DFT results

Compound  Space group  System  Theory  Remark  Result  measured
Ba3SrRhAu  Pmm2, #25  -  PET-OMat-S (machine-learned potential)  -  mean atomic volume 39.4 Å^3/atom  -
Rb2BaOsO4  I-4  -  r2SCAN  -  EFG V_zz (Ba) 1.45 ×10²¹ V/m²; asymmetry parameter of the electric field gradient at Ba 0.00; magnitude of C_Q(Ba) 8.28 MHz; frequency of the uppermost Ba NQR line 4.14 MHz; EFG V_zz (O) -1.47 ×10²¹ V/m²  -
Ta2NiRh  Pmm2, #25  superlattice period 1 + 1  MACE-MPA-0 (machine-learned potential)  -  maximum phonon frequency at Γ (simulation cell) 176.2 cm⁻¹  -
La3Sb2P  Fddd, #70  -  r2SCAN+rVV10  -  mean atomic volume 32.3 Å^3/atom  -
ZrRuF8  C2/c, #15  -  r2SCAN+rVV10  -  volumetric mass density 4.11 g/cc; energy relative to competing phases 55 meV atom⁻¹; cohesive energy per atom 4.94 eV per atom  -
CuAu2F8  P-1, #2  -  r2SCAN+rVV10  -  C11 90.1 GPa; C12 18.6 GPa; C13 53.9 GPa; C22 53.3 GPa; C23 18.4 GPa; C33 88.8 GPa  -
AgBiSnTe3  P21/m, #11  -  r2SCAN+rVV10  -  m_e* 0.28 mₑ  -
Sc8CN3S3  R-3m, #166  -  r2SCAN  -  λ_dip (reflectance) 410 nm; R at the reflectance dip 21 %  -
sudovikovite (platinum diselenide)  -  -  r2SCAN+rVV10  -  modulus of elasticity in shear 30.3 GPa; Young's modulus 74.3 GPa; Poisson's ratio (μ) 0.23; volumetric mass density 9.23 g/cc; bulk modulus (K) 21.9 GPa; universal anisotropy index A^U 7.3  density = 9.53 g/cm³
Hf2GaAl  Amm2  -  r2SCAN  -  Re(ε) at 633 nm 3.9; Im(ε) at 633 nm 15  -
copper indium diselenide (CuInSe2)  I-42m, #121  -  r2SCAN and r2SCAN+rVV10  signs depend on the cell's orientation  r41 4.70 pm/V; r63 2.84 pm/V  -
Ba2MgZn3Ge4  P-4m2  -  r2SCAN  -  PDOS(E_F) of barium 5d orbitals per eV per atom of Ba 0.18; PDOS(E_F) of zinc 3d orbitals per eV per atom of Zn 0.014; PDOS(E_F) of germanium 4s orbitals per eV per atom of Ge 0.034; PDOS(E_F) of germanium 4p orbitals per eV per atom of Ge 0.46  -
largely disordered Ti3Ni gate electrode on amorphous HfSiO4, with 4.5 O/nm² at the interface  -  -  r2SCAN  a learned potential made the glass  workfunction of the detached gate metal 3.647 eV  -
C4H10Al3FNO13P3  P-1, #2  -  r2SCAN+rVV10  -  mean atomic volume 10.7 Å^3/atom  volume = 10.92 Å³/atom (293 K, diffraction)
Fe2Co3Si  P-3m1, #164  -  HSE06  without LO-TO splitting  maximum zone-center phonon frequency (no LO-TO splitting) 316 cm⁻¹  -
Pd2PtZn2  Cmmm, #65  -  r2SCAN  -  enthalpy of formation -0.45 eV per atom  -
praseodymium hexaboride (PrB6)  Pm-3m, #221  -  HSE06  4f levels left out  calculated energy gap 0.00 eV  -
ZnInON  Pmc21, #26  at T = 300 K  r2SCAN  -  grain-interior phonon thermal conductivity parallel to a at 100 nm grain size 16 W/mK; lattice thermal conductivity κ_L of an individual 100 nm crystallite along the b axis 10 W/mK; phonon thermal conductivity in the c direction inside one 100 nm grain 12 W/mK  -
Sc3SBr7  P3m1  -  r2SCAN+rVV10  -  energy above the convex hull 23 meV atom⁻¹; cohesive energy per atom 4.34 eV per atom; volumetric mass density 3.90 g/cc  -
TaPt2  Cmcm, #63  neutral tantalum vacancy (V_{Ta}), Ta-rich chemical potentials  r2SCAN  -  ΔE_f without atomic relaxation 4.64 eV  -
YNbO4  P2/c  -  LDA  -  mean atomic volume 11.7 Å^3/atom  YNbO4 (C2/c): volume = 12.22 Å³/atom (diffraction)
CaLaO2I  P21/m, #11  -  HSE06  -  calculated energy gap 5.04 eV  -
K2HgGeTe4  I-42m, #121  -  r2SCAN+rVV10  -  energy offset between the first and second valence bands 0.00 eV  -
Ca2Mg3Ni2  C2/m  -  r2SCAN  -  imaginary dielectric function ε_2 (interband only) at 0.5 eV 70; imaginary dielectric function ε_2 (interband only) at 0.75 eV 44; imaginary dielectric function ε_2 (interband only) at 1 eV 31; imaginary dielectric function ε_2 (interband only) at 1.25 eV 24; imaginary dielectric function ε_2 (interband only) at 1.5 eV 16; imaginary dielectric function ε_2 (interband only) at 2 eV 13  -
Y8As4S3  C2/m, #12  -  r2SCAN  -  normalized first moment of the occupied S 3p projected density of states about E_F -5.13 eV  -
TiSiC2  P63mc  +3.6% shear strain between [0001] and [11-20]  PBEsol  without LO-TO splitting  maximum zone-center phonon frequency (no LO-TO splitting) 792 cm⁻¹  -
SrCoRuGe2  I-4m2  -  r2SCAN  -  ρλ product along [001] 12.72 10⁻¹⁶ Ω m²  -
HfF4  I41/a  -  the learned potential PET-MAD, at its own relaxed structure and not DFT's  -  MLIP-relaxed volume 12.17 Å^3/atom; formation energy from a machine learning potential at its own optimized geometries -4.041 eV per atom; machine-learned force field energy above the hull of competing phases at MLFF-optimised geometries 42 meV atom⁻¹  HfF4 (C2/c): volume = 11.89 Å³/atom (diffraction), formation enthalpy = -1932 kJ/mol, or -4.005 eV/atom
MoMn2B4  Immm, #71  -  r2SCAN  -  magnitude of C_Q(Mn) 13.9 MHz; frequency of the uppermost Mn NQR line 4.14 MHz  -
LiLaSe2  P-3m1, #164  -  PBEsol  -  hole conductivity effective mass (directional harmonic mean) 0.573 mₑ; shear modulus (VRH average) 17.06 GPa; Hill Young's modulus E_H 44.00 GPa; C11 78.65 GPa; C12 26.94 GPa  -
clathrate-I Ba4Au3Ge20  -  -  HSE06, corrected for spin-orbit coupling  -  enthalpy of formation -0.34 eV per atom  -
YNbPd2Sn2  Pmn21, #31  -  HSE06 with spin–orbit coupling  -  undoped electrical conductivity over relaxation time along the c axis at room temperature 6.7e-05 ×10¹⁸ per Ω m s; undoped electrical conductivity over relaxation time along the c axis at 600 K 0.044 ×10¹⁸ per Ω m s; undoped electrical conductivity over relaxation time along the c axis at 900 K 0.51 ×10¹⁸ per Ω m s  -